* C6H12CuN2O4 (P21/c): r²SCAN+rVV10 distance to the next valence band of its spin 0.22 eV
* Gd3NbO7 (P-1): r2SCAN meta-GGA elastic constant (C44) 76.2 GPa, elastic constant (C55) 90.9 GPa, elastic constant (C66) 83.8 GPa, elastic constant (C14) 5.4 GPa, elastic constant (C15) -4.0 GPa, elastic constant (C16) 3.1 GPa
* LaRh2 (P6/mmm): r2SCAN meta-GGA density 8.66 g/cm³, cohesive energy 5.44 eV/atom, states at Fermi level 0.976 per eV per atom
* LaFe2Ga (P63/mmc): WC density of states within about 0.2 eV of the Fermi level 1.016 states/eV per atom, spin polarisation near the Fermi level -35.37 %, largest spin moment on one atom 2.010 μB
* Heusler Fe2VAl, T/K = 600: r2SCAN meta-GGA frequency below which heat is carried in 100 nm grains (50%) 215 cm-1, frequency below which heat is carried in 100 nm grains (90%) 310 cm-1
* KCuS (Pnma): the Bethe-Salpeter equation (on r²SCAN's bands) binding energy of the lowest singlet exciton by the Bethe-Salpeter equation 0.813 eV, total oscillator strength of the first bright exciton 2.45 per nm³, best-polarised oscillator strength of the first bright exciton 7.4 per nm³, height of the lowest singlet exciton above the lowest triplet 95.0 meV
* LaFeCoC2 (I-4m2): r2SCAN meta-GGA magnetic moment 0.00 μB per atom
* C15 YRh2: MS2 lattice constant a 7.476 Å; vs observed: a = 7.489 Å (C15 (MgCu2 type))
* Mg3Rh4Ge (I4/mmm): r2SCAN meta-GGA bulk modulus 152 GPa
* TbMoB4 (Pbam), T/K = 300: r2SCAN meta-GGA lattice thermal conductivity (a) 31 W/(m K), lattice thermal conductivity (b) 30 W/(m K), lattice thermal conductivity (c) 40 W/(m K)
* ordered GeS0.8Te0.2 (I-4m2): HISS (remark: doubtful: it relaxed to a cell whose proportions differ from the given one's by over 8%) density of states within about 0.2 eV of the Fermi level 0.282 states/eV per atom
* L12 TiPd3: GGA-PBEsol formation energy -0.67 eV per atom; vs observed: TiPd3 (P63/mmc): formation enthalpy -260 kJ/mol (powder, direct synthesis calorimetry)